Computed values

Formula	Symmetry	System	experiment	Functional	Remark	Result
Rb6MnI8	R-3	-	-	r2SCAN+U+rVV10	-	ΔE_hull 31 meV/atom; ρ 3.95 g/cm³; SOC-corrected formation energy -1.496 eV atom⁻¹
Sr₄Pd₃In	#25	-	-	DFT (r2SCAN)	-	C11 50.8 GPa; C12 28.7 GPa; C13 27.0 GPa; C22 57.8 GPa; C23 30.3 GPa; C33 52.0 GPa
Ni₅Pt	#189	-	-	DFT (r2SCAN)	-	nearest-neighbour Ni–Ni distance 2.48 Å; Ni–Pt nearest-neighbor distance 2.52 Å
C₁₀H₁₄N₂NiO₆	#4	-	-	r2SCAN+rVV10	-	ΔE_hull 136 meV/atom; cohesive energy of the solid 4.78 eV atom⁻¹; ρ 1.66 g/cm³
ferrous metasilicate orthopyroxene	-	-	shear modulus 52 GPa (295 K, Voigt-Reuss-Hill average of measured elastic constants), Poisson's ratio 0.28 (295 K, Voigt-Reuss-Hill average of measured elastic constants)	PBE0	-	rigidity modulus μ of the isotropic aggregate 50.8 GPa; polycrystalline elastic modulus E 125 GPa; isotropic transverse contraction ratio 0.227; C11 131 GPa; C12 45.8 GPa; C13 25.0 GPa
Fe₇Ni	#10	-	-	DFT-PBEsol	-	DOS within ~0.2 eV of EF 1.061 states/eV per atom; spin polarisation near the Fermi level 6.02 %; maximum site-projected spin moment 2.405 μ_B
Cu3ZrTe4	P-43m	-	-	r2SCAN+rVV10	-	Te 5p electron count per atom (filled states) 4.5; normalized first moment of the occupied Te 5p projected density of states about EF -2.44 eV
Ga2GeO5	Cmcm	Ge on Ga's site, in the growth that favours it most	-	r2SCAN with HSE06 band edges	further charges may be stable	energy of defect formation with the Fermi level at the gap centre -0.85 eV
Be₂PI	#122	neutral missing Be atom (VBe), Be-rich	-	DFT (r2SCAN)	-	ΔEf 2.16 eV
LaRhAgSn₂	#129	-	-	DFT (r2SCAN)	-	unscreened intraband plasma energy 4.45 eV; minimum unscreened plasma energy over polarizations 3.32 eV; lowest plasmon energy 12.91 eV; plasmonic quality factor −ε1/ε2 at 633 nm 0.12; solar-weighted absorptance of an optically thick sample 44 %; light transmittance τv of a 10 nm layer 36 %
Ba₃MgGe₂	#72	-	-	HSE06+SOC	-	number density of carriers of each sign without doping at 300 K 1.6e+15 cm^-3; number density of carriers of each sign without doping at 600 K 6.5e+17 cm^-3; number density of carriers of each sign without doping at 900 K 7.3e+18 cm^-3
bismuth oxysulfide	#58	at 4.5 GPa	-	DFT-PBEsol	-	mean atomic volume 16.6 Å³ per atom
LaHBrCl	#160	-	-	r2SCAN+rVV10	-	principal EFG component Vzz at the Cl site -0.25 ×10²¹ V/m²; chlorine electric field gradient (EFG) asymmetry parameter 0.00; Cl NQCC (absolute value) 0.503 MHz; highest-frequency Cl NQR line 0.251 MHz
RbCeBeSe₃	#11	-	-	hybrid DFT (HSE06)	-	calculated electronic band gap 2.91 eV
Ca₂Mg₃Ga₂	#12	-	-	DFT (r2SCAN)	-	unscreened intraband plasma energy 4.27 eV; minimum unscreened plasma energy over polarizations 3.58 eV; lowest plasmon energy 11.49 eV; plasmonic quality factor −ε1/ε2 at 633 nm 0.79; solar-weighted absorptance of an optically thick sample 31 %; light transmittance τv of a 10 nm layer 29 %
BaSrSiS₄	#11	at 300 K	-	r2SCAN+rVV10	-	lattice thermal conductivity κL in the a direction 0.53 W/(m K); b-axis lattice thermal conductivity 0.72 W/(m K); κL along c 0.82 W/(m K)
bilayer with HfSeS on top of W₀.₅Mo₀.₅Se₂	-	-	-	HSE06 with r2SCAN's spin-orbit shift	-	calculated Eg(Mo₀.₅W₀.₅Se₂) 1.759 eV; calculated Eg(HfSeS) 1.411 eV
MnSiPO	Pmc21	-	-	DFT (r2SCAN)	-	shear modulus G 34.1 GPa; Young's modulus (Y) 86.2 GPa; Poisson's ratio 0.26; ρ 3.29 g/cm³; bulk modulus B 60.2 GPa; AU 1.2
O₀.₆₆₆₇Ti₀.₃₃₃₃ glass	-	substitutional As on the Ti site (AsTi), mean over sites	-	DFT (r2SCAN)	the same calculation in HSE06 failed its lab check; a learned potential made the glass	(+1/0) donor level above the valence band 2.78 eV; (0/−1) acceptor level above the valence band 1.75 eV; (+1/−1) transition level above the valence band 2.26 eV
AgInSnTe₄	#82	-	-	DFT-PBEsol	-	C13 22.18 GPa; C33 41.11 GPa; C44 20.00 GPa; Poisson's ratio (Voigt–Reuss–Hill average) 0.276; polycrystalline longitudinal sound velocity 2.813 km/s; speed of sound (shear waves, polycrystal) 1.565 km/s
NaRhF6	R-3	+0.5% biaxial strain in the (0001) plane	-	DFT (r2SCAN)	-	DOS within ~0.2 eV of EF 0.689 states/eV per atom; spin polarisation near the Fermi level -100 %; maximum site-projected spin moment 1.231 μ_B; average in-plane normal stress (+ tensile, − compressive) 0.092 GPa
Cs4Ca4AsPSb2	I4mm	-	-	r2SCAN0	-	mixing enthalpy with respect to P4mm Cs₂Ca₂AsSb and P4mm Cs₂Ca₂PSb -0.179 meV/atom
Zr6CoPd2	P-62m	-	-	DFT (r2SCAN)	-	C11 159 GPa; C12 114 GPa; C13 93.1 GPa; C33 170 GPa; C44 33.7 GPa
Y₃RuGa₃Ge₂	#157	neutral missing Y atom (VY), 27-atom cell	-	mBEEF	-	DOS within ~0.4 eV of EF 0.398 states/eV per atom